{"formula": "Ca2BeN2", "sg": "#139", "xc": "DD-RSH-CAM", "theoretical minimum direct energy gap less the fundamental gap with the dielectric-dependent range-separated hybrid DD-RSH-CAM [eV]": 0.08}
{"formula": "alpha-MoSi2", "sg": "I4/mmm", "measured": "formation enthalpy -132 kJ/mol (298 K, Knudsen effusion)", "xc": "DFT-PBE", "formation enthalpy [eV atom⁻¹]": -0.49}
{"formula": "antifluorite Mg2Sn", "sg": "Fm-3m", "case": "at 1 GPa", "measured": "Mg2Sn (Fm-3m) at ambient pressure: shear modulus 34.2 GPa (single crystal, isotropic average of measured single-crystal elastic constants), C11 82.4 GPa (sound velocities), C12 20.8 GPa, C44 36.6 GPa", "xc": "DFT-PBEsol", "electronic DOS in a window of about ±0.2 eV centered on the Fermi energy [states/eV per atom]": 0.075, "G_Hill [GPa]": 29.85, "polycrystalline Young's modulus (Hill) [GPa]": 74.24, "C11 [GPa]": 82.18, "C12 [GPa]": 31.23, "C44 [GPa]": 33.19}
{"formula": "magnesium thioaluminate", "sg": "#166", "xc": "r²SCAN+rVV10 with independent particles and HSE06's gap, at long wavelengths", "Δn(ω→0) in the IPA": 0.054, "independent-particle refractive index in the long-wavelength limit": 2.17}
{"formula": "RbAuS", "sg": "#187", "xc": "r²SCAN+rVV10", "net spin moment [μB per atom]": 0.00}
{"formula": "VO2Br", "sg": "#8", "xc": "r²SCAN+rVV10", "net spin moment [μB per atom]": 0.00}
{"formula": "YScP", "sg": "Pnma", "xc": "DFT-PBEsol", "formation enthalpy [eV atom⁻¹]": -1.15}
{"formula": "Rb2TiTaTe6", "sg": "#164", "xc": "DFT-r2SCAN", "D_calc [g/cm3]": 5.53, "cohesive energy (E_coh) [eV atom⁻¹]": 3.57, "DOS(E_F) [per eV per atom]": 0.55}
{"formula": "MoZn7", "sg": "#225", "xc": "DFT-PBEsol", "D_calc [g/cm3]": 8.16, "DOS(E_F) [per eV per atom]": 0.31}
{"formula": "ilmenite-type MgSnO3", "sg": "R-3", "xc": "DFT-PBEsol", "remark": "without LO-TO splitting", "maximum zone-center phonon frequency (no LO-TO splitting) [cm^-1]": 615}
{"formula": "NiTiO2F2", "sg": "I41md", "xc": "r²SCAN+U", "net spin moment [μB per atom]": 0.00}
{"formula": "Cs2NaTlF6", "sg": "Fm-3m", "xc": "an optimally tuned hybrid with spin-orbit coupling", "theoretical bandgap [eV]": 8.02}
{"formula": "Zn2AlAsTe2", "sg": "#156", "xc": "r²SCAN+rVV10", "net spin moment [μB per atom]": 0.00}
{"formula": "FeSbO3", "sg": "#160", "xc": "r²SCAN+U fit to orders", "spin-wave bandwidth from exchange constants fitted to magnetic orderings [meV]": 76, "paramagnetic Curie temperature θ_p by total-energy mapping of magnetic orders [K]": -859, "magnon speed from a fit to the energies of magnetic configurations [km/s]": 27.6, "Néel temperature in the mean-field approximation from a fit to the energies of magnetic configurations [K]": 690}
{"formula": "Cr2AlB2 MAB phase", "case": "cadmium substitutional on aluminum (Cd_Al), 1 in every 5 substituted", "xc": "DFT (LDA)", "electronic DOS in a window of about ±0.4 eV centered on the Fermi energy [states/eV per atom]": 0.602}
{"formula": "bismuth trifluoride", "sg": "#148", "xc": "DFT-HSE06", "theoretical minimum direct band gap [eV]": 6.22, "theoretical E_gap with SO coupling [eV]": 5.30}